DFT results

According to HSE06 hybrid DFT, Li2Tl2SiS6 [Cc] has an electron band mass of 0.37 m_e.

According to r2SCAN meta-GGA, Ca3Cu2Au9 [Immm, #71] has a shortest Cu–Au bond length of 2.63 Å, a shortest Au–Au distance of 2.69 Å and a shortest Ca–Au bond length of 3.12 Å.

According to r²SCAN+rVV10, C12H10CoKN10 [C2/c, #15] has an electron effective mass along the b axis of 16 m_e, an electron effective mass in a direction tilted 16 degrees from the perpendicular to the ab plane of 28 m_e and an electron m* at 16° relative to the a axis of 39 m_e.

At the r²SCAN+U shifted to the HSE06 gap level, K2MnCl4·2H2O [I-42m, #121] shows a no(589 nm) of 1.68 and a refractive index n in the crystallographic c direction at λ = 589 nm of 1.63.

According to RPA+ on r²SCAN's orbitals, the tin–vacancy pair moving on the aluminum sublattice in Al2O3 (θ-phase, -2 charge state) (remark: The r2SCAN search in the smaller supercell gave a path whose top lies 0.3 eV above this path's highest saddle in that same cell; this method missed its lab check) has a diffusion barrier along [0 1 0] of 2.71 eV.

According to r²SCAN with HSE06 band edges, a substitutional fluorine impurity at the oxygen site in Li5TlO4 [P42/nmc, #137] (8g site at (0.25, 0.13, 0.91), under growth conditions most favorable to the defect) (remark: further charges may be stable) has a ΔHf (EF = E_VBM + Eg/2) of 0.31 eV.

According to r2SCAN meta-GGA, Ag2Zn3Ga [P-1, #2] has an EFG Vzz (Ga) of -1.94 ×10²¹ V/m², a Ga quadrupolar asymmetry parameter ηQ of 0.19, an unsigned quadrupole coupling constant (QCC) of Ga of 8.02 MHz and a highest Ga NQR frequency of 4.03 MHz.

According to r2SCAN meta-GGA, a MgCo2S4(111) slab [Fd-3m, #227] (terminated by a half-occupied layer of Co over Mg) has an azimuthally averaged tensile surface stress of -0.3 N/m.

At the r2SCAN meta-GGA level, SrAlSiN3 [P21, #4] shows an upper bound on the polarization switching barrier of 260 meV per atom, a polar double-well depth (upper bound) of 260 meV per atom, an upper bound on the ideal switching field of 142 MV/cm and an E_nonpolar − E_polar of 260 meV per atom.

At the r2SCAN meta-GGA level, an ordered Sr3.5Ca0.5PtO6(02-21) slab [R32, #155] (terminated by O (out of Sr2O2) over O and Sr, from the bulk band edges) shows a surface ionization potential of 4.45 eV.

At the r2SCAN meta-GGA level, HfTi2Sn [Cmcm] shows a Fermi-level density of states of 0.51 per eV per atom.

According to r²SCAN+rVV10, Ca10As4O3 [I4/mmm] has a magnetic moment per atom of 0.00 μ_B/atom.

According to r2SCAN meta-GGA, Pb2Ti4O9F2 [C2/m, #12] has a ΔE_hull of 0.0 meV per atom, a cohesive energy of the solid of 6.01 eV atom⁻¹, a mass per unit volume of 6.18 g/cm³ and a SOC-corrected formation energy of -2.927 eV atom⁻¹.

At the r2SCAN meta-GGA level, ScGeNbO6 [P42nm, #102] shows an unsigned quadrupole coupling constant (QCC) of Ge of 18.9 MHz, a highest Ge NQR frequency of 3.10 MHz, an EFG Vzz (Nb) of -4.29 ×10²¹ V/m², a Nb quadrupolar asymmetry parameter ηQ of 0.50, an unsigned quadrupole coupling constant (QCC) of Nb of 33.2 MHz and a highest Nb NQR frequency of 5.42 MHz.

At the r²SCAN+U level, ZnCoO3 [P-1, #2] shows an electron DOS effective mass of 5.0 m_e, a NC (300 K) of 2.8e+20 cm⁻³, an energy of the next same-spin conduction band above the lowest conduction band of 0.30 eV, a hole eff. mass of 2.4 m_e, a mh* (DOS) of 4.3 m_e and a valence-band effective DOS at 300 K of 2.2e+20 cm⁻³.

According to r2SCAN meta-GGA, K2SBr6 [Fm-3m] (remark: doubtful) has a hole conductivity effective mass (directional harmonic mean) of 1.044 m_e.

According to r2SCAN meta-GGA, Sc2Hf2ZrCoNi4Sn5 [C2, #5] (remark: the magnetic order is undecided) has a maximum atomic magnetic moment μ_max of 1.61 μ_B, a μ0M of 0.08 T, a magnitude of the spin polarisation of the Fermi-level density of states of 11 % and an energy of the lowest non-ferromagnetic order relative to the ferromagnetic state of -1 meV per magnetic atom.

At the DFT (PBEsol) level, a BaAuIn2Ge(100) slab [I4mm, #107] (9.3 Å slab) shows a specific surface energy of 0.73 J/m².

According to r2SCAN meta-GGA, Tl2CdP2O7 [C2/c] has an EFG Vzz (Tl) of -7.35 ×10²¹ V/m², a Tl quadrupolar asymmetry parameter ηQ of 0.51, an EFG Vzz (Cd) of 5.91 ×10²¹ V/m², a Cd quadrupolar asymmetry parameter ηQ of 0.49, an EFG Vzz (P) of 6.13 ×10²¹ V/m² and a P quadrupolar asymmetry parameter ηQ of 0.14.

At the HSE06 hybrid DFT level, Li4Zn3S5 [R3m, #160] shows a theoretical lowest direct bandgap of 3.38 eV.

According to r2SCAN meta-GGA, SrYSi3 [Cmcm, #63] has an absorption cross section per unit volume of a small sphere in water from 400 to 700 nm of 17 μm²/μm³ and an absorption cross section per unit volume of a small sphere in water from 700 to 1350 nm of 6.3 μm²/μm³.

According to r²SCAN+rVV10, NiTeSe [P3m1, #156] has an E_f of -0.29 eV atom⁻¹.

At the DFT (PBEsol) level, RuFeP2 [P21/m, #11] (+1% equibiaxial strain in (001)) shows a magnetic moment per atom of 0.06 μ_B/atom.

According to r2SCAN meta-GGA, Sc6CuAs2 [P-62m, #189] has a free-carrier plasma frequency of 2.25 eV, a root-mean-square Fermi velocity of 2.74 ×10⁵ m/s, a product of electrical resistivity ρ and carrier mean free path λ of 27.4 ×10⁻¹⁶ Ω m², a smallest principal plasma frequency of 1.59 eV, an ωp,max of 3.17 eV and a figure of merit ρλ along the optimal transport axis of 14.0 ×10⁻¹⁶ Ω m².

Measurements on ZrC (Fm-3m) find a longitudinal speed of sound of 8.24 km/s (298 K) and a Debye temperature of 700 K (from elastic constants, per gram-atom of alloy). According to DFT (PBE), rock-salt ZrC [Fm-3m] has a longitudinal sound speed cl of 8.18 km/s, a S-wave velocity VS of 4.97 km/s and a Debye temperature of 694 K.

At the r2SCAN meta-GGA level, a neutral lanthanum-site vacancy in La6BiO12 [R-3, #148] (La-rich regime) shows an E_f of 11.51 eV.

According to r2SCAN meta-GGA, Zn2TiF8 [C2/m, #12] has an unsigned quadrupole coupling constant (QCC) of Ti of 17.7 MHz and a highest Ti NQR frequency of 3.80 MHz.

At the r²SCAN+rVV10 shifted to the HSE06 gap level, P [Amm2] shows a theoretical blueshift of the absorption onset from the bandgap of 0.41 eV, a photon energy at which the direct absorption coefficient reaches 10 μm⁻¹ of 2.32 eV, a direct-transition absorption coefficient α(589 nm) of 3.6 per μm and an ideal solar conversion efficiency of a 0.5 micron thick PV cell without phonon-assisted absorption of 19.1 %.

At the r²SCAN+rVV10 level, ordered In0.5Al0.5As [R3m, #160] shows a K0 of 68 GPa.

According to r²SCAN+rVV10, FrV5Te8 [C2/m, #12] has an average Bader volume per Fr atom of 38.1 Å³, an average Bader volume per V atom of 12.1 Å³ and an average Bader volume per Te atom of 35.4 Å³.

According to r²SCAN + SOC, MgOs3B4 [Cmcm, #63] (remark: The undoped crystal's own electrons and holes change the coefficient by 10 μV/K or more up to 10²¹ per cm³ at 300 K, up to 10²¹ at 600 K and up to 10²¹ at 900 K, and the second set's often at heavier doping and lower temperature too. Those values, of which some even have their sign reversed, hang on the overlap, and on giving electrons and holes the same relaxation time. r2SCAN can close a real gap. HSE06 gives these bands no gap) has an intrinsic σ/τ at 300 K of 230 ×10¹⁸ per Ω m s, an intrinsic σ/τ at 600 K of 220 ×10¹⁸ per Ω m s and an intrinsic σ/τ at 900 K of 210 ×10¹⁸ per Ω m s.

When TaRu (Pm-3m) at ambient pressure is measured, the volume is 16.19 Å³/atom (diffraction). At the r2SCAN meta-GGA level, B2 TaRu [Pm-3m] (at 3 GPa) shows a V/N of 15.6 Å³/atom.